SrAs2O6 (P-31m) / PET-OMAD-S (machine-learned potential) / lowest zone-center optical phonon frequency (negative if imaginary) 123.2 cm⁻¹ / linear CTE α$_{avg}$ (300 K) 5.951 ppm/K / Grüneisen parameter at 300 K 0.800 / heat capacity at 300 K under constant pressure 162.36 J/(mol K) / S(298.15 K) 158.94 J/(mol K)
fcc ScH$_{2}$ / LDA / lowest zone-center optical phonon frequency (negative if imaginary) 1052 cm⁻¹ / linear CTE α$_{avg}$ (300 K) 5.599 ppm/K / Grüneisen parameter at 300 K 0.956 / heat capacity at 300 K under constant pressure 29.808 J/(mol K) / S(298.15 K) 27.546 J/(mol K)
KYO$_{2}$ (R-3m) / PBEsol / lowest zone-center optical phonon frequency (negative if imaginary) 106.6 cm⁻¹ / linear CTE α$_{avg}$ (300 K) 12.59 ppm/K / basal-plane linear expansion coefficient α$_{⊥}$ at 300 K 9.835 ppm/K / c-axis coefficient of thermal expansion (CTE) at 300 K 18.10 ppm/K / Grüneisen parameter at 300 K 1.438 / heat capacity at 300 K under constant pressure 87.44 J/(mol K)
Heusler HfPd$_{2}$Al (Fm-3m), under an applied pressure of 8 GPa / PET-OMAD-S (machine-learned potential) / lowest zone-center optical phonon frequency (negative if imaginary) 99.86 cm⁻¹ / linear CTE α$_{avg}$ (300 K) 10.12 ppm/K / Grüneisen parameter at 300 K 2.302 / heat capacity at 300 K under constant pressure 96.60 J/(mol K) / S(298.15 K) 152.88 J/(mol K) [experiment: HfPd2Al (cubic Heusler, Fm-3m) at ambient pressure: linear thermal expansion coefficient 14 10⁻⁶/K (293 to 723 K, high-temperature powder x-ray diffraction)]
TaRuN (P4/nmm) / PET-OMAD-S (machine-learned potential) / lowest zone-center optical phonon frequency (negative if imaginary) 61.86 cm⁻¹ / linear CTE α$_{avg}$ (300 K) 5.618 ppm/K / Grüneisen parameter at 300 K 1.735 / heat capacity at 300 K under constant pressure 62.07 J/(mol K) / S(298.15 K) 75.33 J/(mol K)
Cd2ZnSe3 (I-4m2) / PBEsol / lowest zone-center optical phonon frequency (negative if imaginary) 41.36 cm⁻¹ / linear CTE α$_{avg}$ (300 K) 5.129 ppm/K / Grüneisen parameter at 300 K 0.566 / heat capacity at 300 K under constant pressure 144.06 J/(mol K) / S(298.15 K) 245.46 J/(mol K)
wurtzite CdSe / PET-OMAD-S (machine-learned potential) / lowest zone-center optical phonon frequency (negative if imaginary) 31.75 cm⁻¹ / linear CTE α$_{avg}$ (300 K) 4.110 ppm/K / basal-plane linear expansion coefficient α$_{⊥}$ at 300 K 3.196 ppm/K / c-axis coefficient of thermal expansion (CTE) at 300 K 5.939 ppm/K / Grüneisen parameter at 300 K 0.444 / heat capacity at 300 K under constant pressure 48.24 J/(mol K) [experiment: linear thermal expansion coefficient 3.8 10⁻⁶/K (300 K), linear thermal expansion coefficient 4.13 10⁻⁶/K (in the basal plane, 300 K, handbook value), linear thermal expansion coefficient 2.45 10⁻⁶/K (wurtzite, along c, 300 K), heat capacity 48.2 J/(mol K)]
WVN$_{2}$ (P-6m2) / PBEsol / lowest zone-center optical phonon frequency (negative if imaginary) 212.1 cm⁻¹ / linear CTE α$_{avg}$ (300 K) 4.954 ppm/K / basal-plane linear expansion coefficient α$_{⊥}$ at 300 K 4.843 ppm/K / c-axis coefficient of thermal expansion (CTE) at 300 K 5.175 ppm/K / Grüneisen parameter at 300 K 1.692 / heat capacity at 300 K under constant pressure 74.36 J/(mol K)
cubic Laves phase SrRh$_{2}$ / PET-OMAD-S (machine-learned potential) / lowest zone-center optical phonon frequency (negative if imaginary) 70.97 cm⁻¹ / linear CTE α$_{avg}$ (300 K) 12.05 ppm/K / Grüneisen parameter at 300 K 2.079 / heat capacity at 300 K under constant pressure 74.22 J/(mol K) / S(298.15 K) 121.68 J/(mol K)
RuCoNiAl$_{3}$ (P4mm) / PET-OMAD-S (machine-learned potential) / lowest zone-center optical phonon frequency (negative if imaginary) 138.2 cm⁻¹ / linear CTE α$_{avg}$ (300 K) 9.753 ppm/K / Grüneisen parameter at 300 K 1.734 / heat capacity at 300 K under constant pressure 133.62 J/(mol K) / S(298.15 K) 141.36 J/(mol K)
calcite-type ScBO$_{3}$ / PBEsol / lowest zone-center optical phonon frequency (negative if imaginary) 175.2 cm⁻¹ / linear CTE α$_{avg}$ (300 K) 4.686 ppm/K / Grüneisen parameter at 300 K 0.879 / heat capacity at 300 K under constant pressure 80.00 J/(mol K) / S(298.15 K) 69.30 J/(mol K) [experiment: linear thermal expansion coefficient 9.72 10⁻⁶/K (calcite type, along c, 298 K)]
CaAuAs (F-43m) / PET-OMAD-S (machine-learned potential) / lowest zone-center optical phonon frequency (negative if imaginary) 94.96 cm⁻¹ / linear CTE α$_{avg}$ (300 K) 24.52 ppm/K / Grüneisen parameter at 300 K 2.838 / heat capacity at 300 K under constant pressure 76.38 J/(mol K) / S(298.15 K) 131.73 J/(mol K)
ZrTa$_{2}$C$_{3}$ (Immm) / PET-OMAD-S (machine-learned potential) / lowest zone-center optical phonon frequency (negative if imaginary) 119.7 cm⁻¹ / linear CTE α$_{avg}$ (300 K) 5.573 ppm/K / Grüneisen parameter at 300 K 1.734 / heat capacity at 300 K under constant pressure 111.18 J/(mol K) / S(298.15 K) 120.42 J/(mol K)
SnSiGe$_{2}$ (P-4m2) / PBEsol / lowest zone-center optical phonon frequency (negative if imaginary) 65.62 cm⁻¹ / linear CTE α$_{avg}$ (300 K) 5.121 ppm/K / basal-plane linear expansion coefficient α$_{⊥}$ at 300 K 4.868 ppm/K / c-axis coefficient of thermal expansion (CTE) at 300 K 5.628 ppm/K / Grüneisen parameter at 300 K 0.644 / heat capacity at 300 K under constant pressure 91.40 J/(mol K)
Ba$_{2}$Si (Pnma) / PET-OMAD-S (machine-learned potential) / lowest zone-center optical phonon frequency (negative if imaginary) 40.26 cm⁻¹ / linear CTE α$_{avg}$ (300 K) 18.64 ppm/K / Grüneisen parameter at 300 K 1.157 / heat capacity at 300 K under constant pressure 74.31 J/(mol K) / S(298.15 K) 141.15 J/(mol K)
zircon-type LuPO$_{4}$, under an applied pressure of 6 GPa / PBEsol / lowest zone-center optical phonon frequency (negative if imaginary) 86.65 cm⁻¹ / linear CTE α$_{avg}$ (300 K) 3.086 ppm/K / Grüneisen parameter at 300 K 0.697 / heat capacity at 300 K under constant pressure 99.48 J/(mol K) / S(298.15 K) 96.66 J/(mol K) [experiment: LuPO4 (I41/amd) at ambient pressure: heat capacity 99.72 J/(mol K) (298.15 K, fit to adiabatic and drop calorimetry), standard entropy 99.72 J/(mol K) (298.15 K, adiabatic calorimetry); LuPO4 (zircon, I41/amd) at ambient pressure: linear thermal expansion coefficient 6.44 10⁻⁶/K (298 to 1273 K, average over axes, high-temperature XRD)]
Li$_{2}$AgIn (F-43m) / PBEsol / lowest zone-center optical phonon frequency (negative if imaginary) 127.0 cm⁻¹ / linear CTE α$_{avg}$ (300 K) 22.56 ppm/K / Grüneisen parameter at 300 K 1.546 / heat capacity at 300 K under constant pressure 94.84 J/(mol K) / S(298.15 K) 133.12 J/(mol K)
chalcopyrite LiGaTe$_{2}$, under an applied pressure of 2 GPa / PET-OMAD-S (machine-learned potential) / lowest zone-center optical phonon frequency (negative if imaginary) 44.62 cm⁻¹ / linear CTE α$_{avg}$ (300 K) 8.130 ppm/K / Grüneisen parameter at 300 K 0.679 / heat capacity at 300 K under constant pressure 91.92 J/(mol K) / S(298.15 K) 148.80 J/(mol K) [experiment: LiGaTe2 (chalcopyrite, I-42d) at ambient pressure: linear thermal expansion coefficient 9.8 10⁻⁶/K (303 to 563 K, variable-temperature powder XRD)]
LiZnN (F-43m) / PBEsol / lowest zone-center optical phonon frequency (negative if imaginary) 343.2 cm⁻¹ / linear CTE α$_{avg}$ (300 K) 13.26 ppm/K / Grüneisen parameter at 300 K 1.530 / heat capacity at 300 K under constant pressure 58.17 J/(mol K) / S(298.15 K) 53.67 J/(mol K)
w-AlN, under an applied pressure of 20 GPa / PBEsol / lowest zone-center optical phonon frequency (negative if imaginary) 234.6 cm⁻¹ / linear CTE α$_{avg}$ (300 K) 1.570 ppm/K / basal-plane linear expansion coefficient α$_{⊥}$ at 300 K 2.006 ppm/K / c-axis coefficient of thermal expansion (CTE) at 300 K 0.696 ppm/K / Grüneisen parameter at 300 K 0.531 / heat capacity at 300 K under constant pressure 28.20 J/(mol K) [experiment: AlN (P63mc) at ambient pressure: linear thermal expansion coefficient 4.2 10⁻⁶/K (along c, 293 to 1073 K), heat capacity 30.8 J/(mol K) (ceramic); AlN (hexagonal, P63mc) at ambient pressure: linear thermal expansion coefficient 5.27 10⁻⁶/K (in the basal plane, 293 to 1073 K); AlN (wurtzite, P63mc) at ambient pressure: linear thermal expansion coefficient 4.3 10⁻⁶/K (ceramic, 298 to 673 K)]
CaGaSiH (P3m1) / PBEsol / lowest zone-center optical phonon frequency (negative if imaginary) 160.4 cm⁻¹ / linear CTE α$_{avg}$ (300 K) 14.40 ppm/K / basal-plane linear expansion coefficient α$_{⊥}$ at 300 K 9.136 ppm/K / c-axis coefficient of thermal expansion (CTE) at 300 K 24.92 ppm/K / Grüneisen parameter at 300 K 1.222 / heat capacity at 300 K under constant pressure 76.08 J/(mol K)
CaNi$_{2}$Si$_{2}$ (I4/mmm) / PET-OMAD-S (machine-learned potential) / lowest zone-center optical phonon frequency (negative if imaginary) 135.7 cm⁻¹ / linear CTE α$_{avg}$ (300 K) 13.56 ppm/K / Grüneisen parameter at 300 K 1.766 / heat capacity at 300 K under constant pressure 113.55 J/(mol K) / S(298.15 K) 131.55 J/(mol K)
HfNiGe (F-43m) / PBEsol / lowest zone-center optical phonon frequency (negative if imaginary) 200.1 cm⁻¹ / linear CTE α$_{avg}$ (300 K) 7.635 ppm/K / Grüneisen parameter at 300 K 1.522 / heat capacity at 300 K under constant pressure 70.44 J/(mol K) / S(298.15 K) 91.23 J/(mol K) / optical anisotropy Δn (n$_{e}$ − n$_{o}$) 0.000
Ca2As (I4/mmm) / PBEsol / lowest zone-center optical phonon frequency (negative if imaginary) 91.55 cm⁻¹ / linear CTE α$_{avg}$ (300 K) 19.15 ppm/K / basal-plane linear expansion coefficient α$_{⊥}$ at 300 K 23.05 ppm/K / c-axis coefficient of thermal expansion (CTE) at 300 K 11.34 ppm/K / Grüneisen parameter at 300 K 1.605 / heat capacity at 300 K under constant pressure 73.65 J/(mol K)
SnCdSe$_{2}$ (R-3m) / PET-OMAD-S (machine-learned potential) / lowest zone-center optical phonon frequency (negative if imaginary) 71.97 cm⁻¹ / linear CTE α$_{avg}$ (300 K) 20.75 ppm/K / Grüneisen parameter at 300 K 2.217 / heat capacity at 300 K under constant pressure 101.92 J/(mol K) / S(298.15 K) 186.20 J/(mol K)
Be (P63/mmc), at 4.5 GPa / PET-OMAD-S (machine-learned potential) / lowest zone-center optical phonon frequency (negative if imaginary) 478.4 cm⁻¹ / linear CTE α$_{avg}$ (300 K) 8.657 ppm/K / basal-plane linear expansion coefficient α$_{⊥}$ at 300 K 8.990 ppm/K / c-axis coefficient of thermal expansion (CTE) at 300 K 7.991 ppm/K / Grüneisen parameter at 300 K 1.079 / heat capacity at 300 K under constant pressure 15.21 J/(mol K) [experiment: Be (P63/mmc) at ambient pressure: linear thermal expansion coefficient 11.4 10⁻⁶/K (298 K, grade I-70A), Grüneisen parameter 1.17 (at normal volume (V/V0 = 1)); Be (hcp, P63/mmc) at ambient pressure: linear thermal expansion coefficient 11.1 10⁻⁶/K (along c, 323 K, X-ray diffraction), heat capacity 16.5 J/(mol K) (303 K); Be (α, hcp, P63/mmc) at ambient pressure: linear thermal expansion coefficient 12 10⁻⁶/K (in the basal plane, 293 K)]
full-Heusler LiIrGa$_{2}$, under an applied pressure of 6 GPa / PET-OMAD-S (machine-learned potential) / lowest zone-center optical phonon frequency (negative if imaginary) 164.9 cm⁻¹ / linear CTE α$_{avg}$ (300 K) 11.29 ppm/K / Grüneisen parameter at 300 K 1.844 / heat capacity at 300 K under constant pressure 91.88 J/(mol K) / S(298.15 K) 123.88 J/(mol K)
chalcopyrite ZnSnP2 (I-42d) / PBEsol / lowest zone-center optical phonon frequency (negative if imaginary) 78.82 cm⁻¹ / linear CTE α$_{avg}$ (300 K) 5.166 ppm/K / Grüneisen parameter at 300 K 0.678 / heat capacity at 300 K under constant pressure 89.76 J/(mol K) / S(298.15 K) 119.64 J/(mol K) [experiment: standard entropy 138.6 J/(mol K)]
IrCuAl$_{2}$ (P4/mmm) / PBEsol / lowest zone-center optical phonon frequency (negative if imaginary) 122.8 cm⁻¹ / linear CTE α$_{avg}$ (300 K) 11.78 ppm/K / Grüneisen parameter at 300 K 2.218 / heat capacity at 300 K under constant pressure 93.20 J/(mol K) / S(298.15 K) 116.80 J/(mol K)
NiCuAl (Imm2) / PBEsol / lowest zone-center optical phonon frequency (negative if imaginary) 181.9 cm⁻¹ / linear CTE α$_{avg}$ (300 K) 12.76 ppm/K / Grüneisen parameter at 300 K 1.941 / heat capacity at 300 K under constant pressure 70.56 J/(mol K) / S(298.15 K) 85.44 J/(mol K)
NbTaMo$_{2}$ (Cmmm) / PBEsol / lowest zone-center optical phonon frequency (negative if imaginary) 92.54 cm⁻¹ / linear CTE α$_{avg}$ (300 K) 5.681 ppm/K / Grüneisen parameter at 300 K 1.670 / heat capacity at 300 K under constant pressure 96.12 J/(mol K) / S(298.15 K) 123.36 J/(mol K)
L12 ScAl$_{3}$ / PBEsol / lowest zone-center optical phonon frequency (negative if imaginary) 241.0 cm⁻¹ / linear CTE α$_{avg}$ (300 K) 12.50 ppm/K / Grüneisen parameter at 300 K 1.564 / heat capacity at 300 K under constant pressure 91.16 J/(mol K) / S(298.15 K) 93.56 J/(mol K) [experiment: linear thermal expansion coefficient 16 10⁻⁶/K (polycrystal, 298 to 1173 K, push-rod dilatometry)]